Computed values

(011̄)-oriented triclinic FeNbF₆ surface in P1̄, triclinic, top layer F, then 2 F, from the bulk band edges by r2SCAN+U → surface electron affinity χ 4.50 eV
Ca2RhAu3Ge4 in P-4m2 by DFT (r2SCAN) → free-carrier plasma frequency 4.86 eV, r.m.s. Fermi speed 5.92 ×10⁵ m/s, ρλ 13.1 ×10⁻¹⁶ Ω m², minimum plasma frequency 3.70 eV, maximum plasma frequency 5.34 eV, figure of merit ρλ along the optimal transport axis 10.6 ×10⁻¹⁶ Ω m²
RhSn in C2/m by DFT-PBEsol → mean atomic volume 17.1 Å^3/atom [measured: RhSn (P213): volume 16.90 Å³/atom (diffraction)]
rhombohedral SrPd₂Sb in R3̄m, rhombohedral by DFT (r2SCAN) → 400–700 nm absorption cross section per volume of a sphere in water in the small-particle limit 30 μm²/μm³, 700–1350 nm absorption cross section per volume of a sphere in water in the small-particle limit 4.9 μm²/μm³
film of hexagonal Zr₅Ge₃(0001) on cubic Au(111) by r2SCAN+rVV10 → work per unit area to separate the interface into two free surfaces 3.44 J/m², minimum interfacial distance 2.60 angstrom, work function of Zr₅Ge₃ minus that of Au -2.47 eV
rhombohedral AuCrS₂ in R3̄m, rhombohedral, for T = 300 K by DFT (r2SCAN) → 100 × F_cubic/F_harmonic at classical thermal displacements 17, percentage of the inverse lifetime of heat-carrying phonons due to four-phonon collisions 20, wave-like tunneling share of κL in percent 0.00
monoclinic Ta₁₂MoO₃₃ in C2, monoclinic by DFT (r2SCAN) → strongest IR peak position 527 1/cm, band strength A of the most intense IR absorption 9001 km/mol, total IR intensity 85407 km/mol, highest polar LO phonon frequency 1039 1/cm
cubic BeAlB in F4̄3m, cubic, electron carriers by r2SCAN with spin–orbit coupling (remark: The undoped crystal's own electrons and holes change the coefficient by 10 μV/K or more up to 10¹⁹ per cm³ at 300 K, up to 10²⁰ at 600 K and up to 10²⁰ at 900 K, and the second set's often at heavier doping and lower temperature too. Those values, of which some even have their sign reversed, hang on the gap, and on giving electrons and holes the same relaxation time. r2SCAN can close a real gap. HSE06 gives these bands a gap of 0.24 eV) → maximum PF/τ at room temperature 6.7 ×10¹⁰ W/(m K² s), maximum PF/τ at 600 K 19 ×10¹⁰ W/(m K² s), maximum PF/τ at 900 K 39 ×10¹⁰ W/(m K² s)
orthorhombic Fe₃RuIr₄ in Pmma, orthorhombic by DFT (r2SCAN) → magnetic moment 0.00 Bohr magnetons per atom
trigonal Hg₂Mg₄SeTe₅ in P3m1, trigonal by DFT (r2SCAN) → modulus of rigidity (Hill average) 14.22 GPa, isotropic Young's modulus in the Voigt–Reuss–Hill (VRH) scheme 38.15 GPa, c11 63.30 GPa, c12 30.74 GPa, c13 26.29 GPa
(110)-oriented cubic Zr₄Pd₂O surface in Fd3̄m, cubic, top layer Zr₂Pd, then ZrO and, on the other side, top layer Zr₃Pd₂O, then Zr₂Pd by DFT (r2SCAN) → average surface energy 1.85 J/m², tensile surface stress averaged over both faces and all in-plane directions 2.2 N/m
Cu₂Zn₀.₂₅Mn₀.₇₅SiS₄ in Pmn2₁, orthorhombic, statistically disordered mixed crystal by DFT (r2SCAN) → ΔHf -0.70 eV per atom
C13H14Cl2N2Zn in P21/m, (001) surface, ending in 2 H over 2 H and H2Cl by r2SCAN+rVV10 → specific surface energy 0.14 J/m²
L12 Pd3Sn in Pm-3m by PET-OMAD-S (machine-learned potential) → bulk modulus B 169 GPa
rhombohedral ordered Hg₀.₅Cd₀.₅Te₀.₅S₀.₅ in R3m, rhombohedral by GW (G0W0@HSE06) → calculated Eg 0.50 eV
monoclinic Li₂AlCrO₄ in P2/m, monoclinic by r2SCAN+U → mean atomic volume 8.4 Å^3/atom
monoclinic BaPbHgO₂Br₂ in Cm, monoclinic by r2SCAN+rVV10 → conduction-band density-of-states effective mass 0.97 m_0, effective density of states at the conduction band edge at room temperature 2.4e+19 per cm³, energy separation to the next conduction band 0.92 eV, hole eff. mass 2.7 m_0, hole density-of-states effective mass 6.8 m_0, effective density of states for holes at room temperature 4.5e+20 per cm³
rhombohedral bismuth(III) selenide (Bi₂Se₃) in R3̄m, rhombohedral by r2SCAN+rVV10 → largest principal value of the r2SCAN BTE lattice thermal conductivity tensor at room temperature 2.66 W m-1 K-1
C21H23NO5S in P1 by r2SCAN+rVV10 → electron mass parallel to the a-axis 4.2 m_0
Mn2Cr3AlS8 in R-3m by DFT (LDA) → highest spin moment of any atom 3.971 μ_B
cubic Sr₆PuO₈ in Fm3̄m, cubic by DFT (r2SCAN) → conduction-band density-of-states effective mass 8.4 m_0, effective density of states at the conduction band edge at room temperature 6.1e+20 per cm³, E(next same-spin CB) − E(lowest CB) 0.00 eV, hole density-of-states effective mass 18 m_0, effective density of states for holes at room temperature 1.9e+21 per cm³, valence-band separation Ev1 − Ev2 within the VBM spin channel 0.33 eV
rhombohedral ScAuAl₄Ge₂ in R3̄m, rhombohedral by DFT (r2SCAN) → ⟨ε2^inter⟩ (800–2500 nm) 14
monoclinic Ba₄YbRu₃O₁₂ in Cm, monoclinic, for T = 600 K by DFT (r2SCAN) → median free path ℓ of the phonons that carry heat 6.0 nm, median phonon group velocity (heat-carrying modes) 2.3 km/s, τ_median of heat-conducting phonons 2.5 ps
monoclinic ordered BeGeAs₁.₅P₀.₅ in C2, monoclinic, Al replacing Ge (Al_Ge), in the growth environment that most promotes this defect by r2SCAN with HSE06 band edges → defect formation energy at the valence band maximum (q = 0) 0.67 eV, defect formation energy at the valence band maximum (q = -1) 0.71 eV
trigonal ordered Hg₀.₅Cd₀.₅S in P3m1, trigonal by r2SCAN+rVV10 shifted to the HSE06 gap → calculated absorption threshold measured from the band-gap energy 0.03 eV, lowest photon energy with direct absorption coefficient α_dir ≥ 10 μm⁻¹ 2.51 eV, α_direct at λ = 589 nm 7.9 per μm, ideal solar cell efficiency for a 0.5 μm thick absorber with direct absorption only 32.0 %
monoclinic Ca₂GaNbO₆ in P2₁/c, monoclinic, for T = 300 K by DFT (r2SCAN) → 100 × F_cubic/F_harmonic at classical thermal displacements 14, percentage of the inverse lifetime of heat-carrying phonons due to four-phonon collisions 7, wave-like tunneling share of κL in percent 12
tetragonal silver thiogallate, Ga on the S site (Ga_S), in the growth environment that most promotes this defect by r2SCAN with HSE06 band edges (remark: further charges may be stable) → defect formation energy at the valence band maximum (q = +3) 1.11 eV, defect formation energy at the valence band maximum (q = +1) 1.45 eV, defect formation energy at the valence band maximum (q = 0) 2.67 eV, defect formation energy at the valence band maximum (q = -1) 4.37 eV, defect formation energy at the valence band maximum (q = -2) 7.24 eV
monoclinic Hf₃Cu₂Al₄ in C2/m, monoclinic by DFT (r2SCAN) → L* 74, a* coordinate in CIELAB color space 2, colour coordinate b* 3, C*ab 4
tetragonal Co₃Al in P4/mmm, tetragonal by r2SCAN with spin–orbit coupling → μ₀M_spin 1.24 T
(210)-oriented ullmannite-type IrSbSe surface in P2₁3, cubic, top layer Sb, then Ir, from the bulk band edges by DFT (r2SCAN) → surface ionisation energy 5.42 eV
P-4m2 Ga2AsP(001) [zincblende (100)] on I41/a BaMoO4(001) by r2SCAN+rVV10 → work per unit area to separate the interface into two free surfaces 0.83 J/m², minimum interfacial distance 2.10 angstrom, interface dipole (ID) 1.61 eV
Ti3Ru in Fm-3m, at 7.5 GPa by AM05 → calculated Eg 0.00 eV